Calculated properties

Y2CoNiGa4 (#38) | r²SCAN | net moment: 0.00 μB per atom
FeCoAl2 (I4/mmm) | r²SCAN | net moment: 0.00 μB per atom
tantalum disulphide (#42) | r2SCAN+rVV10 | net moment: 0.23 μB per atom
M'-gadolinium orthotantalate | HISS | net moment: 1.17 μB per atom [measured: GdTaO4 (C2/c): saturation moment per atom 1.147 μB (powder, saturating magnetisation at 2 K and 9 T)]
VBiO3 (Pnma), (100) surface, 11.2 Å film | LDA+U | net moment: 0.40 μB per atom
Rb4BiPu3O12 (#139) | r²SCAN | net moment: 0.25 μB per atom
Sr2MgIn (#63) | r²SCAN | net moment: 0.14 μB per atom
UAu2In (#225) | r²SCAN | net moment: 0.00 μB per atom
Ca2Eu2As2O (#139), 1/1 superlattice | PBEsol+U | net moment: 2.00 μB per atom
CsErCdTe3 (#63) | HSEsol (remark: 4f moments left out) | net moment: 0.00 μB per atom
Sr2IrO5 (#14) | r²SCAN | net moment: 0.00 μB per atom
Tl2CaPaTe4 (#10) | r2SCAN+rVV10 | net moment: 0.00 μB per atom
Sn7Ge16TaO48 (C2) | r²SCAN | net moment: 0.00 μB per atom
Sr2Al2S5 (C2/c) | HSE | net moment: 0.00 μB per atom
VFeRhZn (F-43m) | r²SCAN | net moment: 0.00 μB per atom
K3TiCl6 (#14) | r2SCAN+U+rVV10 | net moment: 0.10 μB per atom
Mn4RhPd3 (#47) | r²SCAN | net moment: 0.00 μB per atom
LaCo12B6 (#166) | r²SCAN | net moment: 0.50 μB per atom [measured: saturation moment per atom 0.285 μB (5 K, at 5 T)]
LiNiSn (P63/mmc) | r²SCAN | net moment: 0.00 μB per atom
CoSb(PO4)2 (#2) | r2SCAN+U | net moment: 0.00 μB per atom
full-Heusler Co2FeSi | v2-sregTM | net moment: 1.44 μB per atom [measured: saturation moment per atom 1.5 μB (L2_1, ordered bulk samples)]
BaNi4InO7 (#216), parallel spin alignment | DFT-LDA | net moment: 0.37 μB per atom
SrMnSeO6 (#149) | r2SCAN+U | net moment: 0.00 μB per atom
CsCl-type LaIn (#221) | r²SCAN | net moment: 0.00 μB per atom